Simulation summary

Crystal	Space group	System	expt.	Theory	Remark	Result
HfTe₅ (hafnium pentatelluride)	Cmcm	-	-	r²SCAN+rVV10	-	enthalpy of formation -0.50 eV/atom
LuBrI2	P21/m	-	-	HSE06 hybrid DFT	-	calculated band-gap energy 3.52 eV
ScSbTe	I4/mmm	(100) surface, 6.2 Å slab	-	r²SCAN+D3(BJ)	-	surface formation energy 0.94 J/m^2
NiInTe₂	I4̄2d	-	-	HSE06 hybrid DFT	-	calculated band-gap energy 0.21 eV
C₆H₆F₄N₄O₈	P2₁/c	-	-	r²SCAN+rVV10	-	mean C Bader volume 5.0 Å3; mean H Bader volume 4.3 Å3; mean O Bader volume 15.0 Å3; mean N Bader volume 9.3 Å3; mean F Bader volume 14.2 Å3
UFeGeN	P4/nmm	-	-	r2SCAN meta-GGA	-	U 6d orbital occupancy per atom 2.1; occupied U 6d band center relative to the Fermi level -4.09 eV; U 5f orbital occupancy per atom 2.8; occupied U 5f band center relative to the Fermi level -1.40 eV; Fe 3d orbital occupancy per atom 6.7; occupied Fe 3d band center relative to the Fermi level -2.75 eV
CsTlNiBr4	P21/m	-	-	r²SCAN+U+rVV10 shifted to the HSE06 gap	-	optical absorption edge at 1 μm⁻¹ (direct transitions only) 3.15 eV; calculated energy difference ΔE (absorption onset minus band gap) 0.23 eV; optical absorption edge at 10 μm⁻¹ (direct transitions only) 5.20 eV; direct-transition absorption coefficient α(589 nm) 0.00 per μm; photovoltaic efficiency limit of a 0.5 μm film from direct optical transitions 3.1 %
D022 vanadium trialuminide	-	-	-	r2SCAN meta-GGA	-	589 nm reflectivity 53.73 %; RI at 589 nm 5.306; extinction coefficient κ (λ = 589 nm) 2.470; RI at 193 nm 1.073; extinction coefficient κ (λ = 193 nm) 3.274
Ba₄OCl₆ (barium oxide chloride)	P6₃mc	-	-	r²SCAN+rVV10	without LO-TO splitting	highest optical phonon frequency at Γ 341 cm⁻¹
CrO3	Ama2	F on O's site, site 4b at 0.25 0.28 0.13	-	HSE06 hybrid DFT	-	transition level ε(0/+) measured from the VBM 1.36 eV; transition level ε(0/+) measured down from the CBM 2.06 eV
Ga₃AlAs₄	I4̄2m	-	-	r2SCAN meta-GGA	-	enthalpy of formation -0.49 eV/atom
CuGaSiSe₄	I4̄	-	-	r2SCAN meta-GGA	-	Si rms vibrational amplitude per axis at 0 K 4.9 pm; Si rms vibrational amplitude per axis at room temperature 9.4 pm; Cu rms vibrational amplitude per axis at 0 K 5.3 pm; Cu rms vibrational amplitude per axis at room temperature 12.8 pm; Ga rms vibrational amplitude per axis at 0 K 4.4 pm; Ga rms vibrational amplitude per axis at room temperature 9.9 pm
Ti₄MoCo₅	P4/mmm	-	-	r2SCAN meta-GGA	-	imaginary part of the interband dielectric function at 3 eV 29; imaginary part of the interband dielectric function at 5 eV 9.6
gamma-cuprous iodide	F4̄3m	-	band gap = 3.1 eV (zincblende)	DD-RSH-CAM with spin-orbit coupling	-	calculated band-gap energy 3.61 eV
Pd₇Cu	Fm3̄m	-	-	r2SCAN meta-GGA	-	elastic stiffness constant C11 222 GPa; elastic stiffness constant C12 159 GPa; elastic stiffness constant C44 87.2 GPa
CaGe₃S₄	Pm	ε_biax = +2.4% in the (010) plane	-	DFT-LDA	-	mean in-plane normal stress in the tension-positive convention 1.751 GPa
MoMnCo₄	F4̄3m	-	-	r2SCAN meta-GGA	-	real part of the dielectric function at 633 nm 4.3; ε2 at 633 nm 29
ZrTiSe	P4/nmm	-	-	r2SCAN meta-GGA	-	Zr 4d orbital occupancy per atom 3.1; occupied Zr 4d band center relative to the Fermi level -2.72 eV; Ti 3d orbital occupancy per atom 2.9; occupied Ti 3d band center relative to the Fermi level -1.29 eV; Se 4p orbital occupancy per atom 4.6; occupied Se 4p band center relative to the Fermi level -4.97 eV
AgNi2VS4	P-42m	-	-	HSE06 hybrid DFT	-	calculated direct gap Eg^dir 1.60 eV
CuRh2F11	Iba2	-	-	r²SCAN+rVV10	-	net spin moment 0.29 μB/atom
Ba2AgBiO6	Fm-3m	-	-	r2SCAN meta-GGA	-	enthalpy of formation -1.65 eV/atom
Sn₂Ge₃C	P3m1	ε_biax = -1.2% in the (101̄0) plane	-	HISS	-	elastic strain energy 3.577 meV atom⁻¹; mean in-plane normal stress in the tension-positive convention -2.316 GPa
IrGe	R3̄m	-	IrGe (Pnma): band gap = 0 eV (a metal, no gap)	TM	-	calculated band-gap energy 0.00 eV
AlB2-type NbB2	P6/mmm	(0001) surface, ending in Nb over 2 B	NbB2 (P6/mmm): work function = 3.65 eV (probably effective work function, thermionic emission)	r2SCAN meta-GGA	-	workfunction 4.50 eV